Simulation summary

With r2SCAN+rVV10, we obtain for Ga2SnSe4(010) surface (space group Cccm) (terminated by half a plane of Sn over Se) a theoretical E_g(surface) of 1.62 eV.
Calculations on the cubic MgTe2(100)/HfO2(001) (Pbca) interface with r2SCAN+rVV10 yield an interfacial work of separation of 0.76 J/m2, a smallest cross-interface atomic separation of 1.98 Å and an interfacial dipole energy of 0.21 eV.
With r2SCAN, we obtain for Cm(OH)3 (space group P6_3/m) a m_h* (ab plane) of 16 mₑ and a hole eff. mass (c direction) of 5.4 mₑ.
Calculations on Li_i in As2O5 (space group P2_12_12_1) (in equilibrium with the phases into which the crystal would decompose) with r2SCAN with HSE06 band edges (remark: further charges may be stable) yield an energy of formation for net charge +1 with the electron chemical potential at the VBM of -2.24 eV.
Calculations on K4RuO4 (space group I4/m) with r2SCAN yield a ⟨V_Bader⟩(K) of 19.5 Å^3, a ⟨V_Bader⟩(Ru) of 20.2 Å^3 and a ⟨V_Bader⟩(O) of 16.2 Å^3.
With r2SCAN+rVV10, we obtain for Hg3P2 (space group R-3m) a net spin moment of 0.00 μB per atom.
With r2SCAN, we obtain for SrZr(PO4)2 (space group C2/m) an energy above hull (E_hull) of 10 meV atom⁻¹, a cohesive energy E_c of 6.14 eV atom⁻¹ and a crystal density of 3.65 g cm⁻³.
Calculations on SrSb (space group P63/mmc) with r2SCAN+rVV10 yield a principal component of the electric field gradient at the strontium site of -0.85 ×10²¹ V/m², a quadrupole asymmetry parameter for strontium of 0.00, a Sr quadrupolar coupling magnitude of 6.24 MHz, a highest ν_NQR(Sr) of 1.04 MHz, a principal component of the electric field gradient at the antimony site of 50.7 ×10²¹ V/m² and a quadrupole asymmetry parameter for antimony of 0.00.
With linear response in r2SCAN, we obtain for NiZnAl4 (space group I4/mcm) (spin-orbit: if heavy) a λ_ep of 0.38.
With r2SCAN+rVV10 with HSE06 band edges, we obtain for the RuAl(110)–CaO(001) interface an electron injection barrier of 2.26 eV.
Calculations on SrMg (space group Pm-3m) with r2SCAN yield a DOS at E_F of 0.89 per eV per atom.
Calculations on PtTe (space group R-3m) with r2SCAN+rVV10 yield a N(E_F) including spin-orbit coupling of 0.45 per eV per atom.
With r2SCAN+rVV10, we obtain for the cubic HfW2(111)/hexagonal Nb2AlC(0001) interface an interfacial work of separation of 6.51 J/m2, a smallest cross-interface atomic separation of 2.83 Å and a contact potential difference V_CPD of 0.266 eV.
Calculations on ScZr2PS4 (space group R-3m) with r2SCAN yield a K_0 of 39 GPa.
Calculations on C11H13F3O7 (space group P21) with r2SCAN+rVV10 yield a 2p-projected electron count per C site in the occupied bands of 2.4, an occupied C 2p band center relative to the valence band maximum of -4.87 eV, a 1s-projected electron count per H site in the occupied bands of 0.7, an occupied H 1s band center relative to the valence band maximum of -4.31 eV, a 2p-projected electron count per O site in the occupied bands of 4.5 and an occupied O 2p band center relative to the valence band maximum of -3.20 eV.
With AM05, we obtain for BaAu2AlSn (space group P4/nmm) (at 1 GPa) a density of electronic states g(E) within roughly 0.2 eV on either side of the Fermi level of 0.560 states/eV per atom.
With r2SCAN+rVV10, we obtain for Na2CrTi2Te6 (space group P-1) a magnitude of m_s(Cr) with SOC of 3.14 μ_B, a magnitude of m_s(Ti) with SOC of 0.58 μ_B and a net spin magnetic moment including spin–orbit interaction of 4.10 μB per formula unit.
Calculations on CuAu-ordered CuInSe2 with r2SCAN+rVV10 yield an elastic shear modulus of 22.8 GPa, a modulus of elasticity in tension of 61.3 GPa, a Poisson coefficient of 0.34, a crystal density of 5.77 g cm⁻³, a K of 65.1 GPa and an A^U of 0.99. In the lab, CuInSe2 (I-42d) shows a shear modulus of 21.81 GPa (polycrystal, 295 K, from pulse-echo speeds of sound), a Young's modulus of 58.94 GPa (polycrystal, 295 K, from pulse-echo speeds of sound) and a Poisson's ratio of 0.35 (polycrystal, 295 K, from pulse-echo speeds of sound). In the lab, CuInSe2 (chalcopyrite, I-42d) shows a density of 5.77 g/cm³ and a bulk modulus of 62 GPa.
With r2SCAN+U shifted to the HSE06 gap, we obtain for Fr3WF8 (space group I-42m) a n_⊥c (λ = 589 nm) of 1.65 and a refractive index n_c at 589 nm of 1.67.
With r2SCAN+U, we obtain for BaFeP2O7 (space group P2_1/c) a ratio of bulk modulus to shear modulus of 1.84, a longitudinal elastic wave velocity (v_l) of 5.28 km/s, a sound velocity v_T (shear mode) of 2.96 km/s, an average acoustic velocity of 3.30 km/s, a Debye temp. of 410 K and a minimum phonon thermal conductivity of 1.1 W/(m K).
Calculations on elpasolite-type (NH4)2NaGaF6 with HSE06 yield a theoretical bandgap of 8.52 eV.
With r2SCAN, we obtain for N_O–V_O in C-type Y2O3 (remark: N_O–v_O(+6) has rearranged away from the named sites; N_O–v_O(+6) may not be converged; N_O–v_O(+5) may not be converged) a transition level (6+/5+) above E_v of -0.53 eV.
With r2SCAN, we obtain for BaPtZnGa (space group R3m) a nearest-neighbour bond length d(Pt–Ga) of 2.55 Å, a nearest-neighbour bond length d(Pt–Zn) of 2.66 Å and a nearest-neighbour bond length d(Ba–Pt) of 3.28 Å.
With r2SCAN, we obtain for NbRu4Al3 (space group Pmmm) a formation energy from the elements of -0.70 eV atom⁻¹.